* CaMgAg5 (I-4m2): PET-OMat-S (machine-learned potential) volume 20.4 Å³/atom
* ScMoNi6 (Pmm2): DFT (r2SCAN) electrons per atom (filled shells, Sc 3d) 2.1, band centre from the Fermi level (filled shells, Sc 3d) -2.59 eV, electrons per atom (filled shells, Mo 4d) 5.4, band centre from the Fermi level (filled shells, Mo 4d) -3.22 eV, electrons per atom (filled shells, Ni 3d) 8.8, band centre from the Fermi level (filled shells, Ni 3d) -2.07 eV
* Sn2Cl3F (C2/m): r2SCAN+rVV10 energy above hull 108 meV/atom, cohesive energy 3.39 eV/atom, density 3.83 g/cm³, formation energy with spin-orbit coupling -1.418 eV/atom
* MgGa5 (P-62m): hybrid DFT (HSE06) lowest optical phonon at the zone centre (negative if imaginary) 44.79 cm⁻¹
* Sc3RhCu (Cmcm): DFT (r2SCAN) plasma frequency 3.66 eV, rms Fermi velocity 3.69 ×10⁵ m/s, resistivity times mean free path 14.4 ×10⁻¹⁶ Ω m², lowest plasma frequency 3.18 eV, highest plasma frequency 4.01 eV, resistivity times mean free path along best axis 12.4 ×10⁻¹⁶ Ω m²
* RhCu2Be3 (P4/mmm): DFT (r2SCAN) net moment 0.00 μB/atom
* V3AuC2 (P63/mmc): DFT (r2SCAN) nearest neighbours (V–C) 1.97 Å, nearest neighbours (V–Au) 2.84 Å
* cobalt diphosphide (P21/c): DFT (r2SCAN) energy above hull 0.0 meV/atom, cohesive energy 4.35 eV/atom, density 5.17 g/cm³; vs experiment: density 5.08 g/cm³ (monoclinic, 300 K)
* Fe3Ni4Al (I4/mmm): r2SCAN+DMFT at 600 K with a fixed double counting, paramagnetic paramagnet's gap by DMFT 0.0 eV, instantaneous local moment by DMFT 2.574 μB, lasting local moment by DMFT 2.21 μB
* AgIr7 (P4/mmm), -0.5% biaxial strain in the (110) plane: DFT (PBEsol) lowest optical phonon at the zone centre (negative if imaginary) 52.99 cm⁻¹
* Mn3VS6 (R3): DFT (r2SCAN) states at the Fermi level per eV per atom of its element (Mn 3d) 0.19, states at the Fermi level per eV per atom of its element (V 3d) 0.90, states at the Fermi level per eV per atom of its element (S 3p) 0.24
* LaPt4Ag (F-43m): DFT (PBEsol) volume 18.1 Å³/atom
* Hf6InN (R-3), (0001) slab: DFT (r2SCAN) surface energy 1.76 J/m2
* 3C-silicon carbide (F-43m), cobalt incorporated on the carbon sublattice (CoC): DD-RSH-CAM (remark: further charges may be stable) transition level above valence band (+3/+2) 0.67 eV, transition level below conduction band (+3/+2) 1.79 eV
* Mg2Hg4S2Te3Se (P1): DFT (PBEsol) energy of formation -0.45 eV/atom
* Sr3SbN (P63/mmc): r2SCAN+rVV10 energy above hull 28 meV/atom, cohesive energy 3.83 eV/atom, density 4.70 g/cm³, formation energy with spin-orbit coupling -1.141 eV/atom
* Nb3In (Pm-3n): DFT (r2SCAN) volume 18.7 Å³/atom; vs experiment: volume 18.64 Å³/atom (diffraction)
* RbAlTe2 (I4/mcm): r2SCAN+rVV10 distance to the next valence band 0.00 eV
* TiV8W3 (P3m1): DFT (r2SCAN) field gradient Vzz (Ti) 0.89 ×10²¹ V/m², field gradient's asymmetry (Ti) 0.00, quadrupole coupling size (Ti) 5.31 MHz, highest NQR line (Ti) 1.14 MHz
* NbAl3/AlAs(110) metal-semiconductor junction: r2SCAN with HSE06 band edges (remark: this method failed its lab check) electron barrier 0.61 eV, hole barrier 1.38 eV
* BiIn2CrO6 (R3): hybrid DFT (HSE06) calculated band gap 3.50 eV
* K4Mn3F12 (I41/amd): r2SCAN+U volume 15.0 Å³/atom; vs experiment: volume 14.97 Å³/atom (diffraction)
* Ba3Sc2O5Se (P4/mmm), T = 300 K: DFT (r2SCAN) lattice thermal conductivity within one 100 nm grain (a) 3.7 W/(m K), lattice thermal conductivity within one 100 nm grain (b) 3.7 W/(m K), lattice thermal conductivity within one 100 nm grain (c) 1.1 W/(m K)
* MoCu4 (I4/mmm), (110) slab, 5.4 Å thick: hybrid DFT (HSE06) (remark: doubtful: it includes the strain energy of another functional's geometry) surface energy 2.01 J/m2
* Zr2CP (R-3m): DFT (r2SCAN) field gradient's asymmetry (P) 0.00
* Pd5SbAs (P4/mmm): DFT (r2SCAN) mean Bader basin volume (Pd) 16.5 Å³, mean Bader basin volume (Sb) 18.0 Å³, mean Bader basin volume (As) 14.4 Å³
* V2MoTe6 (C2/m), under uniaxial strain of -2.25% in the [010] direction, other dimensions fixed: HISS density of states within about 0.2 eV of the Fermi level 0.207 states/eV per atom
* Sr2AuAl7 (P4mm): OFR2 density of states within about 0.4 eV of the Fermi level 0.302 states/eV per atom
* La5Fe2B6 (R-3m): DFT (r2SCAN) net moment 0.00 μB/atom
* CsMgVO4 (P21/m): DFT (r2SCAN) nearest neighbours (V–O) 1.66 Å, nearest neighbours (Mg–O) 1.94 Å, nearest neighbours (Cs–O) 2.95 Å
* YFe2SiC (Cmcm): DFT (r2SCAN) energy of formation -0.45 eV/atom
* FeCu3 (P-6m2): DFT (r2SCAN) energy of formation 0.10 eV/atom